Simulation summary

According to DFT-PBEsol, C2SeSnTi4 [No. 187] (on the lattice of Zr4SnC2Se) has an e-ph resistivity at 300 K (I ∥ ab) of 34.32 μΩ cm, an e-ph coupling constant of 0.311 and an electron MFP at 300 K of 4.815 nm.

At the DFT-PBEsol level, AlNY3 [No. 221] (+1.6% biaxial strain in the (111) plane) shows an e-ph resistivity at 300 K (I ∥ ab) of 24.61 μΩ cm, a phonon-limited electrical resistivity ρ_c at 300 K of 24.10 μΩ cm, an e-ph coupling constant of 0.210 and an electron MFP at 300 K of 9.742 nm.

At the DFT-r2SCAN level, NSc2 [No. 164] shows an e-ph resistivity at 300 K (I ∥ ab) of 33.71 μΩ cm, a phonon-limited electrical resistivity ρ_c at 300 K of 48.91 μΩ cm, an e-ph coupling constant of 0.360 and an electron MFP at 300 K of 3.962 nm.

According to DFT-r2SCAN, LaNiCuSi [P63mc] (on the lattice of SrNiCuSi) has an e-ph resistivity at 300 K (I ∥ ab) of 38.07 μΩ cm, a phonon-limited electrical resistivity ρ_c at 300 K of 92.39 μΩ cm, an e-ph coupling constant of 0.836 and an electron MFP at 300 K of 3.199 nm.

According to DFT-r2SCAN, ordered Hf0.5Ti1.5Cu [No. 99] has an e-ph resistivity at 300 K (I ∥ ab) of 31.21 μΩ cm, a phonon-limited electrical resistivity ρ_c at 300 K of 55.37 μΩ cm, an e-ph coupling constant of 0.346 and an electron MFP at 300 K of 5.971 nm.

At the DFT-PBEsol level, CaSc2Te3 [No. 164] (on the lattice of CaY2Te3) shows an e-ph resistivity at 300 K (I ∥ ab) of 73.38 μΩ cm, a phonon-limited electrical resistivity ρ_c at 300 K of 412.7 μΩ cm, an e-ph coupling constant of 0.448 and an electron MFP at 300 K of 2.934 nm.

At the DFT-r2SCAN level, Ge2IrNi2Pt [No. 99] shows an e-ph resistivity at 300 K (I ∥ ab) of 38.55 μΩ cm, a phonon-limited electrical resistivity ρ_c at 300 K of 30.76 μΩ cm, an e-ph coupling constant of 0.328 and an electron MFP at 300 K of 4.814 nm.

At the DFT-r2SCAN level, AgAlZr2 [No. 123] shows an e-ph resistivity at 300 K (I ∥ ab) of 29.00 μΩ cm, a phonon-limited electrical resistivity ρ_c at 300 K of 56.99 μΩ cm, an e-ph coupling constant of 0.601 and an electron MFP at 300 K of 4.211 nm.

At the DFT-r2SCAN level, CuIn4Pd [No. 97] shows an e-ph resistivity at 300 K (I ∥ ab) of 11.26 μΩ cm, a phonon-limited electrical resistivity ρ_c at 300 K of 12.97 μΩ cm, an e-ph coupling constant of 0.605 and an electron MFP at 300 K of 9.052 nm.

According to DFT-PBEsol, Ga4Li5 [No. 164] has an e-ph resistivity at 300 K (I ∥ ab) of 12.12 μΩ cm, a phonon-limited electrical resistivity ρ_c at 300 K of 11.64 μΩ cm, an e-ph coupling constant of 0.265 and an electron MFP at 300 K of 17.66 nm.

At the DFT-PBEsol level, WNi4 [I4/m] shows an e-ph resistivity at 300 K (I ∥ ab) of 32.34 μΩ cm, a phonon-limited electrical resistivity ρ_c at 300 K of 19.54 μΩ cm, an e-ph coupling constant of 0.215 and an electron MFP at 300 K of 5.028 nm.

According to DFT-r2SCAN, AlNiZnZr [No. 187] has an e-ph resistivity at 300 K (I ∥ ab) of 33.75 μΩ cm, a phonon-limited electrical resistivity ρ_c at 300 K of 46.81 μΩ cm, an e-ph coupling constant of 0.263 and an electron MFP at 300 K of 8.049 nm.

According to DFT-r2SCAN, N2Sc4SeSn [No. 187] (on the lattice of Sc4SnC2Se) has an e-ph resistivity at 300 K (I ∥ ab) of 28.23 μΩ cm, an e-ph coupling constant of 0.377 and an electron MFP at 300 K of 4.939 nm.

At the DFT-r2SCAN level, MoNi2Ga [P4/mmm] shows an e-ph resistivity at 300 K (I ∥ ab) of 18.14 μΩ cm, a phonon-limited electrical resistivity ρ_c at 300 K of 21.39 μΩ cm, an e-ph coupling constant of 0.540 and an electron MFP at 300 K of 5.035 nm.

According to DFT-PBEsol, lanthanum aluminum germanide [No. 191] has an e-ph resistivity at 300 K (I ∥ ab) of 50.47 μΩ cm, a phonon-limited electrical resistivity ρ_c at 300 K of 62.60 μΩ cm, an e-ph coupling constant of 0.496 and an electron MFP at 300 K of 5.479 nm. Measurements on LaAlGe (body-centred tetragonal, LaPtSi type, I41md) find a resistivity of 68 μΩ cm (single crystal, 300 K).

At the DFT-r2SCAN level, HfZr2N3 [P-6m2] (on the lattice of HfNb2N3) shows an e-ph resistivity at 300 K (I ∥ ab) of 24.12 μΩ cm, a phonon-limited electrical resistivity ρ_c at 300 K of 9.335 μΩ cm, an e-ph coupling constant of 0.423 and an electron MFP at 300 K of 7.946 nm.